First-principles data

Measurements on SnSe2 (trigonal, P-3m1) find a density of 6.01 g/cm³.
Q: What does r²SCAN+rVV10 give for SnSe2 (R-3m, no. 166)?
A: The lattice parameter a is 3.825 Å, the c-axis lattice parameter is 19.03 Å, the volumetric mass density is 5.716 g/cm³, the mean nearest-neighbour distance is 2.711 Å and the average nearest-neighbor distance around Se (CN = 3) is 2.711 Å.

Q: What does r2SCAN meta-GGA give for Ba2SrF6 (Immm) (remark: without LO-TO splitting)?
A: The highest-frequency Γ mode without LO–TO splitting is 316 cm^-1.

Q: What does vdW-DF-cx give for Pb2Zn4S5Se (R3m, no. 160)?
A: The direction-averaged hole mass mh (harmonic mean) is 0.592 mₑ.

Q: What does r2SCAN meta-GGA give for BaCu3In2 (Cmcm)?
A: The EFG tensor eigenvalue Vzz for Ba is 2.80 ×10²¹ V/m², the (Vxx − Vyy)/Vzz at the Ba site is 0.66, the absolute value of the nuclear quadrupole coupling constant of barium is 16.0 MHz, the position of the highest-frequency peak in the barium NQR spectrum is 8.54 MHz, the EFG tensor eigenvalue Vzz for In is 3.77 ×10²¹ V/m² and the (Vxx − Vyy)/Vzz at the In site is 0.33.

Q: What does r²SCAN+rVV10 give for LaTe3 (Cmcm, no. 63)?
A: The formation energy per atom is -1.25 eV/atom.

Task: estimate the r2SCAN meta-GGA result for Bi3SbO7 (P-1, no. 2) (remark: without LO-TO splitting).
Answer: highest-frequency Γ mode without LO–TO splitting 743 cm^-1

Q: What does r²SCAN+rVV10 give for CuC10N4H4S4Cl2 (P-1, no. 2)?
A: The EFG tensor eigenvalue Vzz for Cu is -10.1 ×10²¹ V/m², the (Vxx − Vyy)/Vzz at the Cu site is 0.31, the absolute value of the nuclear quadrupole coupling constant of copper is 53.7 MHz, the position of the highest-frequency peak in the copper NQR spectrum is 27.3 MHz, the EFG tensor eigenvalue Vzz for Cl is 12.5 ×10²¹ V/m² and the (Vxx − Vyy)/Vzz at the Cl site is 0.43.

Q: What does HSE06 + SOC give for MgZnO (Mg content 37.5%)/MgZnO (Mg content 25%), coherently strained to (0001)-oriented GaN?
A: The band offset CBM(Mg0.25Zn0.75O) − CBM(Mg0.375Zn0.625O) is -0.186 eV, the theoretical bandgap of Mg0.375Zn0.625O is 3.332 eV and the theoretical bandgap of Mg0.25Zn0.75O is 3.022 eV.

Experimentally, Pb4FeSb6S14 (P21/c) has a volume of 24.14 Å³/atom (diffraction).
Q: What does DFT-LDA give for jamesonite Pb4FeSb6S14?
A: The volume per atom is 21.9 Å³/atom.

Task: estimate the r2SCAN meta-GGA result for Mn2WGa (Fm-3m, no. 225).
Answer: saturation magnetic polarisation Js 1.09 T and electron spin polarisation at εF -15 %

Q: What does r²SCAN+rVV10 give for Sr3CaSe4 (P4/mmm, no. 123)?
A: The shear modulus is 32.0 GPa, the Young modulus is 78.6 GPa, the ν is 0.23, the volumetric mass density is 4.38 g/cm³, the inverse volume compressibility is 48.1 GPa and the universal elastic anisotropy (AU) is 0.62.

Task: estimate the r²SCAN+rVV10 result for BaTe2 (Pnma).
Answer: linear pressure coefficient of Eg 8.1 meV/GPa, theoretical volumetric deformation potential of the energy gap -0.30 eV, theoretical dE_g^dir/d ln V -0.60 eV and inverse volume compressibility 36.9 GPa

Task: estimate the r2SCAN meta-GGA result for Zr9Co7In14 (Fm-3m, no. 225).
Answer: Zr-projected mean phonon frequency 156 cm^-1, Co-projected mean phonon frequency 181 cm^-1 and In-projected mean phonon frequency 112 cm^-1

Q: What does r²SCAN+SOC give for TiIr2Cu (P4/mmm, no. 123)?
A: The N(E) within ~0.4 eV of EF is 0.694 states/eV per atom.

Q: What does HSE06 hybrid DFT give for RbNa2Sc3S6 (Cm, no. 8)?
A: The volume per atom is 22.1 Å³/atom.

Q: What does HSE06 hybrid DFT give for S on N's site in Sr2TaN3 (C2/c) (site 8f at 0.17 0.34 0.37)?
A: The trap level Et − Ev (+/0) is 2.54 eV, the trap depth Ec − Et (+/0) is 0.98 eV, the trap level Et − Ev (0/-) is 2.93 eV, the trap depth Ec − Et (0/-) is 0.58 eV, the trap level Et − Ev (-/2-) is 3.35 eV and the trap depth Ec − Et (-/2-) is 0.16 eV.

Task: estimate the r²SCAN shifted to the HSE06 gap result for K2MgH2F2 (I4/mmm, no. 139).
Answer: static refractive index n(0) 1.53, high-frequency dielectric constant 2.35, refractive index at 589 nm 1.55, birefringence in the long-wavelength limit 0.039, Δn(589 nm) 0.045 and Abbe number 45

Task: estimate the HSE06 + SOC result for electrons in Pb2MgWO6 (Fm-3m).
Answer: (PF/τ)_max (300 K) 20 ×10¹⁰ W/(m K² s), (PF/τ)_max (600 K) 62 ×10¹⁰ W/(m K² s) and (PF/τ)_max (900 K) 99 ×10¹⁰ W/(m K² s)

Q: What does r²SCAN+rVV10 give for a neutral beryllium vacancy defect (v_Be) in Cd3BeTe4 (I-42m, no. 121) (beryllium chemical potential at its upper limit)?
A: The defect formation energy without geometry optimisation is 2.59 eV and the ΔM_net is 0.0 μ_B.

Q: What does r²SCAN+rVV10 give for Cmcm NbB(001) on Fm-3m CaO(100) (remark: this method failed a lab check: work of separation)?
A: The separation work is 1.25 J/m2.

Q: What does r²SCAN with HSE06 band edges give for a substitutional nitrogen impurity at the oxygen site (N_O) in Y2Mo4O15 (P21/c, no. 14) (on the 4e position, fractional coordinates 0.26, 0.64, 0.38) (remark: further charges may be stable)?
A: The zero-phonon line (ZPL) for hole capture at q = -1 is 2.48 eV, the Franck–Condon shift for hole capture at charge -1 is 0.90 eV, the average vibrational quantum for hole capture by a center of charge -1 is 68 meV, the lower bound on the Huang–Rhys factor S for hole capture in charge state -1 is 13.2, the classical activation barrier to radiationless hole capture at a centre of charge -1 is 0.70 eV and the emission peak energy for radiative hole capture in charge state -1 is 1.58 eV.

Q: What does r²SCAN with HSE06 band edges give for a substitutional antimony impurity at the tellurium site (Sb_Te) in In2TeO6 (P321, no. 150) (at (0, 0, 0), Wyckoff 1a) (remark: further charges may be stable)?
A: The ZPL of the conduction-band-to-defect transition (initial charge state 0) is 1.99 eV, the lattice relaxation energy for electron capture by the 0 charge state is 1.00 eV, the mean phonon energy Eph for capture of an electron by the 0 charge state is 48 meV, the lower-bound estimate of the Huang–Rhys parameter S for electron trapping in charge state 0 is 20.7, the classical ΔEb for nonradiative electron capture at charge 0 is 0.24 eV and the photoluminescence peak energy for radiative recombination of a conduction-band electron with the defect in charge state 0 is 0.98 eV.

Q: What does HSE06 + SOC give for GaN/In0.0625Al0.25Ga0.6875N, coherently strained to (0001)-oriented GaN?
A: The band offset CBM(In0.0625Al0.25Ga0.6875N) − CBM(GaN) is 0.109 eV, the theoretical bandgap of GaN is 3.223 eV and the theoretical bandgap of In0.0625Al0.25Ga0.6875N is 3.473 eV.

Task: estimate the r²SCAN+rVV10 with HSE06 band edges result for K on Ba's site in Ba2MgBiSb (Cmc21) (site 4a at 0 0.2 0.32, in the growth that favours it most).
Answer: formation energy at the VBM for charge state 0 1.07 eV and formation energy at the VBM for charge state -1 1.09 eV